The first ionization potential of Bk is 598 kJ/mol. The first ionization potential of tantalum (Ta) is 728 kJ/mol. The measured first ionization potential of gallium (Ga) is 579 kJ/mol. Sulfur (S) has a first ionization potential of 1000 kJ/mol. The measured first ionization potential of neon (Ne) is 2081 kJ/mol. The element selenium (Se) has a first ionization potential of 941 kJ/mol. The first ionization potential of the strontium (Sr) atom is 549 kJ/mol. Neodymium (Nd)'s first ionization potential is 533 kJ/mol. In the gas phase, praseodymium (Pr) has a first ionization potential of 528 kJ/mol as a free atom. The first ionization potential of lead (Pb) is 716 kJ/mol.